Simulation summary

Crystal  Space group  Case  Method  Result  measured
orthorhombic Ba2HgF6  Immm  -  r2SCAN  main component V_zz of the EFG tensor at Ba -2.45 ×10²¹ V/m²; EFG asymmetry parameter η at the Ba site 0.67; absolute value of the nuclear quadrupole coupling constant of barium 14.0 MHz; highest nuclear quadrupole resonance frequency of barium 7.49 MHz  -
hexagonal LaYMg6  P-6m2  -  r2SCAN  main component V_zz of the EFG tensor at La 4.67 ×10²¹ V/m²; EFG asymmetry parameter η at the La site 0.00; absolute value of the nuclear quadrupole coupling constant of lanthanum 23.3 MHz; highest nuclear quadrupole resonance frequency of lanthanum 4.99 MHz; main component V_zz of the EFG tensor at Y 2.96 ×10²¹ V/m²; EFG asymmetry parameter η at the Y site 0.00  -
2H-MoS2  -  carriers: electrons  PBEsol, with HSE06's band energies  acoustic phonon contribution to electron resistivity (to the nearest 5%) 20 %; electron density-of-states effective mass (HSE06) 2.97 m0  -
monoclinic Na5LiCl6  C2/m  -  r2SCAN  conduction-band density-of-states effective mass 0.42 m0; effective density of states for electrons at T = 300 K 6.8e+18 cm⁻³; energy offset of the second conduction band from the first 1.67 eV; hole effective mass 3.0 m0; density-of-states mass m_d* for holes 6.5 m0; effective valence band density of states (300 K) 4.2e+20 cm⁻³  -
tetragonal PrCoIn5  P4/mmm  -  r2SCAN  avg. Bader charge (Pr) 1.22 e; avg. Bader charge (Co) -0.48 e; avg. Bader charge (In) -0.15 e  -
trigonal NaCaNpCl6  P-31c  -  r2SCAN+rVV10  calculated minimum direct band gap 2.02 eV; calculated energy gap including spin-orbit interaction 1.82 eV  -
film of cubic Ca(111) on tetragonal CdSiAs2(110)  -  -  r2SCAN+rVV10  shortest nearest-neighbor distance across the interface 2.77 Å; potential step due to the interface dipole -1.21 eV  -
FeSi-type RuGe  -  Li at the Ru position (Li_Ru), doped with 25% lithium  TASK  calculated largest spacing between adjacent energy levels near the Fermi level 0.252 eV; calculated ε(lowest unoccupied) − ε(highest occupied) 0.000 eV  undoped RuGe (B20 cubic, P213): band gap = 0.15 eV (ceramic, electrical resistivity)
tetragonal CaCu2P2  I4/mmm  neutral Cu monovacancy (V_Cu), 25 atoms per supercell  N12  density of states within about 0.4 eV of the Fermi energy 0.214 states/eV per atom  -
M-YNbO4  -  p-type conduction  HSE06 + SOC  Seebeck coefficient at 300 K and a carrier concentration of 1e+18 cm⁻³ 610 μV K⁻¹; Seebeck coefficient at 300 K and a carrier concentration of 1e+19 cm⁻³ 412 μV K⁻¹; Seebeck coefficient at 300 K and a carrier concentration of 1e+20 cm⁻³ 224 μV K⁻¹; Seebeck coefficient at 300 K and a carrier concentration of 1e+21 cm⁻³ 96 μV K⁻¹  -
monoclinic Hf2Te(100) surface  C2/m  top layer Hf2Te, then Te  r2SCAN  workfunction 4.00 eV  -
NiZnBi  P21/m  -  r2SCAN  ε_2^inter(0.5 eV) 59; ε_2^inter(0.75 eV) 54; ε_2^inter(1 eV) 47; ε_2^inter(1.25 eV) 39; ε_2^inter(1.5 eV) 38; ε_2^inter(2 eV) 22  -